Computed values

crystal & space group & case & functional & remark & result & measured \\
\hline
CsRb$_{2}$ScCl$_{6}$ & #14 & - & r2SCAN+rVV10 & - & energy separation between the two highest valence bands 0.00 eV & - \\
FeB & #62 & - & DFT (PBEsol) & - & net magnetization 0.56 Bohr magnetons per atom & net moment 0.55 μB/atom (from magnetic isotherms, on a polycrystal) \\
tetragonal ZrO$_{2}$(100)/trigonal CaZn$_{2}$P$_{2}$(0001) & - & - & r2SCAN+rVV10 & - & ideal work of separation (W$_{sep}$) 1.23 J/m2; minimum interfacial distance 2.04 Å; interface dipole barrier -1.26 eV & - \\
Sr2ScWO6 & P-1 & - & r2SCAN+U & - & electron occupation of the 3d subshell per scandium atom 1.3; centroid of the occupied Sc 3d PDOS (E$_{VBM}$ = 0) -4.77 eV; electron occupation of the 5d subshell per tungsten atom 3.3; centroid of the occupied W 5d PDOS (E$_{VBM}$ = 0) -5.46 eV; electron occupation of the 2p subshell per oxygen atom 5.1; centroid of the occupied O 2p PDOS (E$_{VBM}$ = 0) -4.26 eV & - \\
WMo3Se8 & P-6m2 & +0.75% uniaxial strain along [11-20] & PET-OMAD-S+D3(BJ) (machine-learned potential) & without LO-TO splitting & maximum zone-center phonon frequency (no LO-TO splitting) 357 1/cm & - \\
α-SrTa$_{2}$O$_{6}$(100)/trigonal SiO$_{2}$(10-10) & - & - & r2SCAN+rVV10 with HSE06 band edges & - & valence band discontinuity ΔE$_{v}$ (positive if higher in the film) 0.809 eV; conduction band discontinuity ΔE$_{c}$ (positive if higher in the film) -2.25 eV & - \\
Y$_{2}$MoO$_{6}$ & #15 & (100) slab, O-terminated, with O and Y beneath, from the bulk band edges & hybrid DFT (HSE06) & - & surface electron affinity (EA) 3.48 eV & - \\
Sr$_{4}$N$_{2}$Se & #63 & - & DFT (r2SCAN) & - & rms displacement of Sr along the a axis at 298 K 0.112 Å; rms vibrational amplitude of Sr in the b direction at 298 K 0.101 Å; Sr c-axis RMS displacement at 298 K 0.097 Å; rms displacement of N along the a axis at 298 K 0.126 Å; rms vibrational amplitude of N in the b direction at 298 K 0.110 Å; N c-axis RMS displacement at 298 K 0.108 Å & - \\
trigonal Si$_{3}$N$_{4}$(10-10)/Ruddlesden-Popper Ca$_{3}$Ti$_{2}$O$_{7}$(100) & - & - & r2SCAN+rVV10 & - & ideal work of separation (W$_{sep}$) 2.22 J/m2; minimum interfacial distance 1.61 Å; interface dipole barrier 2.82 eV & - \\
Pd12Sn3Te & P4/mmm & - & DFT (r2SCAN) & - & spectral extent of optical hyperbolicity 0.00 eV; average imaginary part of the interband relative permittivity (800–2500 nm) 44 & - \\
NaZnBi & #216 & - & r2SCAN+rVV10 & - & net magnetization 0.00 Bohr magnetons per atom & - \\
Zr14VNi12Al3 & P4/m & - & DFT (r2SCAN) & - & DOS within ~0.4 eV of E$_{F}$ 0.737 states/eV per atom; spin polarization ratio near the Fermi energy 1.43 %; maximum local spin moment 2.382 Bohr magnetons & - \\
Sb2Se3 & P21/c & at 300 K & r2SCAN+rVV10 & - & grain-interior phonon thermal conductivity parallel to a at 100 nm grain size 1.1 W/(m K); κ$_{L}$ along b in a single 100 nm grain 0.42 W/(m K); c-axis lattice thermal conductivity of a single 100 nm grain 1.3 W/(m K) & - \\
Mg$_{8}$B$_{5}$N$_{10}$I & #74 & vacant Mg site, Wyckoff site 8i, x = 0.2, y = 0.25, z = 0.03 & hybrid DFT (HSE06) & - & ε(-/2-) − E$_{v}$ 1.63 eV; E$_{c}$ − ε(-/2-) 2.30 eV & - \\
SrSc2O4 & Cmcm & - & DFT (r2SCAN) & - & V/N 12.6 A^3/atom & - \\
ZnMnIrO$_{6}$ & #163 & 300 K & r2SCAN+U & - & median group velocity of heat-carrying phonons along the direction of lowest thermal conductivity 1.9 km s⁻¹; median phonon lifetime (heat-carrying modes, minimum-κ direction) 13 ps & - \\
Ti$_{0.6}$Ta$_{0.4}$O$_{1.89}$N$_{0.21}$/GaN insulator-semiconductor interface & - & - & r2SCAN with hybrid band edges & a learned potential made the glass; this method failed a lab check: barrier for electrons & conduction-edge offset (insulator relative to the semiconductor) 0.67 eV & - \\
monoclinic V6C5 & C2/m & - & DFT (r2SCAN) & - & second-order elastic constant C$_{11}$ 466 GPa; second-order elastic constant C$_{12}$ 124 GPa; second-order elastic constant C$_{13}$ 131 GPa; second-order elastic constant C$_{22}$ 482 GPa; second-order elastic constant C$_{23}$ 135 GPa; second-order elastic constant C$_{33}$ 505 GPa & - \\
SiTe & #36 & - & GW (G0W0@r2SCAN) & - & calculated band gap 1.19 eV & SiTe (amorphous): optical gap 1.24 eV (mobility edge to mobility edge transition, pump-probe reflectivity) \\
NbV$_{5}$C$_{3}$ & #12 & (10-1) slab & the study of adsorption in HSE06+D4 (starting from r2SCAN's structures) & - & HSE06+D4 adsorption energy of hydrogen -1.41 eV & - \\
TiMn$_{4}$Pt$_{15}$ & #123 & - & DFT (r2SCAN) & - & site-resolved magnetic moment (Ti) -0.04 Bohr magnetons & - \\
ZrPt$_{2}$S$_{2}$Te$_{4}$ & #156 & biaxial ε$_{∥}$ = +0.75%, (0001) plane & optB88-vdW & - & V/N 25.6 A^3/atom & - \\
ordered RbNaSe$_{0.5}$S$_{0.5}$ & #99 & - & r2SCAN+rVV10 & - & formation energy from the elements -1.30 eV/atom & - \\
HCl & Pnma & at 1.5 GPa & HSEsol & - & electron effective mass m* 0.44 m0 & - \\
ScCrN2 & R-3m & at 600 K & DFT (r2SCAN) & - & phononic part of the thermal conductivity for heat flow along the crystallographic a axis 20 W/(m K); b-direction phonon thermal conductivity k$_{ph}$ 20 W/(m K); κ$_{lat}$ (c axis) 17 W/(m K) & - \\
CaYAg2Ga4 & Amm2 & -1.5% uniaxial strain along [100] & OFR2 & - & calculated band gap 0.00 eV & - \\
CaVP$_{2}$O$_{7}$ & #2 & - & r2SCAN+U & - & critical temperature for antiferromagnetic order 4.4 K; molecular-field ordering temperature 38 K; Θ$_{CW}$ -32 K; total magnon bandwidth W$_{mag}$ 3.8 meV; maximum magnon propagation speed 1.4 km s⁻¹; minimum magnon velocity v$_{min}$ 0.78 km s⁻¹ & - \\
Y6GeSb2Se3 & C2/m & - & r2SCAN+rVV10 & - & imaginary part of the interband dielectric function at 3 eV 8.9; imaginary part of the interband dielectric function at 5 eV 8.4 & - \\
TiSnO$_{3}$ & #11 & vacant O site, at (0.81, 0.25, 0.33) on a 2e lattice site & r2SCAN+rVV10 with HSE06 band edges & - & FWHM at 300 K of the luminescence from electron capture by a centre of charge +2 0.52 eV & - \\
ScGeF7 & P21/m & - & DFT (r2SCAN) & has imaginary modes; without LO-TO splitting & maximum zone-center phonon frequency (no LO-TO splitting) 697 1/cm & - \\
Ag$_{2}$Au$_{3}$In$_{2}$ & #12 & - & DFT (r2SCAN) & - & reflectivity (450 nm) 76 %; reflectivity (550 nm) 82 %; reflectivity (633 nm) 81 %; reflectivity (650 nm) 80 % & - \\
bilayer with MoTeSe on top of WSe$_{2}$ & - & - & r2SCAN+rVV10 with HSE06 band edges & - & conduction band discontinuity ΔE$_{c}$ (positive if higher in the top layer) -0.628 eV & - \\